Calculated properties

compound & symmetry & system & theory & remark & result & experiment \\
\hline
Lu & P63/mmc & - & r2SCAN & - & lowest q = 0 optical phonon frequency ν_opt (minus sign if imaginary) 68.92 1/cm; phonon-limited basal-plane resistivity at room temperature 73.10 uOhm cm; phonon resistivity ρph parallel to c at room temperature 31.24 uOhm cm; electron-phonon interaction constant lambda 0.653; mean free path le of conduction electrons at room temperature 2.290 nm & resistivity 76.6 μΩ cm (in the basal plane, 295 K, handbook value), resistivity 34.7 μΩ cm (along c, 295 K, handbook value), electron–phonon coupling constant 0.31 \\
VCo2Al3 & P4/mmm, no. 123 & - & r2SCAN & - & interband ε2 at 0.5 eV 21; interband ε2 at 0.75 eV 21; interband ε2 at 1 eV 35; interband ε2 at 1.25 eV 39; interband ε2 at 1.5 eV 33; interband ε2 at 2 eV 26 & - \\
Ca2Ni3CuSi2 & P3m1, no. 156 & - & HSE06 & - & density of electronic states g(E) within roughly 0.4 eV on either side of the Fermi level 0.380 states/eV per atom & - \\
YRhP & P213, no. 198 & - & r2SCAN & - & Rh–P nearest-neighbor distance 2.27 angstrom; Y–P nearest-neighbor distance 2.87 angstrom & - \\
MgHfPtCu & F-43m, no. 216 & - & r2SCAN & - & real part of the relative permittivity at 633 nm -3.7; ε2 at 633 nm 7.2 & - \\
K2GeSe4 & P21/c & - & r²SCAN+rVV10 & - & VB1–VB2 splitting 0.00 eV & - \\
C10H4O2S4 & P-1, no. 2 & - & r²SCAN+rVV10 & - & 3p-projected electron count per S site in the occupied bands 3.8; DOS-weighted average of E − E_VBM over occupied S 3p states -3.46 eV & - \\
La3Rh9B2As & P-3m1, no. 164 & - & r2SCAN & - & electronic DOS at the Fermi energy 0.40 per eV per atom & - \\
P63/mmc Ti2AlC(0001) on Fm-3m HoTe(100) & - & - & r²SCAN+rVV10 & - & ideal work of separation (W_sep) 2.37 J/m2; shortest interatomic distance across the interface 2.74 angstrom; contact potential difference V_CPD 1.49 eV & - \\
La3Rh2PdSn3 & P-62m, no. 189 & - & r2SCAN & metallic, and in good metals electrons carry most of the heat & Pugh ratio (K/G) 2.44; compressional wave velocity 4.16 km s⁻¹; transverse speed of sound 2.14 km s⁻¹; mean sound speed 2.40 km s⁻¹; θD 250 K; minimum phonon thermal conductivity 0.58 W/(m K) & - \\
CrB & Cmcm, no. 63 & +4.5% shear, axes [001] and [010] & r2SCAN & - & mean nearest-neighbour distance 1.939 angstrom; minimum first-shell distance around B 1.747 angstrom; maximum distance from B to its first-shell neighbors 1.796 angstrom & - \\
CuBSe2 & C2/m & electrons & r²SCAN+SOC & The undoped crystal's own electrons and holes change the coefficient by 10 μV/K or more up to 10²¹ per cm³ at 300 K, up to 10²¹ at 600 K and up to 10²¹ at 900 K, and the second set's often at heavier doping and lower temperature too. Those values, of which some even have their sign reversed, hang on the overlap, and on giving electrons and holes the same relaxation time. r2SCAN can close a real gap & S at carrier concentration 1e+18 cm⁻³ and T = 900 K 13 μV/K; S at carrier concentration 1e+19 cm⁻³ and T = 900 K 13 μV/K; S at carrier concentration 1e+20 cm⁻³ and T = 900 K 11 μV/K; S at carrier concentration 1e+21 cm⁻³ and T = 900 K -11 μV/K & - \\
CsAuZnTeSe & C2/m, no. 12 & - & rev-vdW-DF2 & - & ΔH_mix relative to CsAuZnSe2 (Cmme) and CsAuZnTe2 (Cmme) 7.938 meV/atom & - \\
Cu2MgO4 & I41/a & - & r2SCAN & - & frequency of the most intense IR-active phonon 674 1/cm; infrared intensity IIR of the strongest IR-active phonon 673 km/mol; total infrared absorption intensity 2651 km/mol; highest polar longitudinal optical phonon frequency 708 1/cm & - \\
Cs2PoI6 (111) & Fm-3m, no. 225 & d_slab = 13.5 Å & TM & - & surface energy γ 0.1 J/m2 & - \\
Mo3WO12 & Cm & +2.4% biaxial strain in the (001) plane, other dimensions held & vdW-DF & - & total energy per atom referenced to zero strain 12.28 meV/atom; mean biaxial stress (tension positive) 5.118 GPa & - \\
Li2CdGeSe2Te2 & C2, no. 5 & - & SevenNet-l3i5 (machine-learned potential) & - & volume per atom 28 Å3/atom & - \\
RuSbS & P21/c, no. 14 & O_S defect, at the allowed chemical potentials that minimize its formation energy & r²SCAN with HSE06 band edges & further charges may be stable & defect formation energy at the valence band maximum (q = 0) 1.44 eV; defect formation energy at the valence band maximum (q = -1) 2.67 eV; defect formation energy at the valence band maximum (q = -2) 4.06 eV & - \\
Heusler ScCu2Al & - & - & r2SCAN & - & formation energy from the elements -0.4 eV per atom & - \\
ordered In0.8Ga0.2Br & I4/m, no. 87 & - & r²SCAN+rVV10 & - & electron effective mass mn* (density of states) 1.2 m_e; effective conduction band density of states (300 K) 3.5e+19 per cm³; CB1–CB2 separation 0.72 eV; hole effective mass 0.40 m_e; hole density-of-states effective mass 0.97 m_e; 300 K effective density of valence-band states NV 2.4e+19 per cm³ & - \\
RbMgBiCl6 & P312, no. 149 & at 3 gigapascals & PBEsol & - & calculated Eg (direct) 3.799 eV & - \\
BaSrPdO3 & Imm2 & - & r2SCAN & - & distance to the convex hull 15 meV/atom; atomization energy per atom 4.97 eV per atom; mass per unit volume 6.44 g cm⁻³ & - \\
RuOsTe4 & P212121, no. 19 & - & r²SCAN+rVV10 & - & incompressibility 129 GPa & - \\
RuCo2Ni & R3m & - & HSE06 & doubtful: the run may have ended in a false, metastable or unconverged electronic or spin state & magnetic moment 1.5 μB/atom & - \\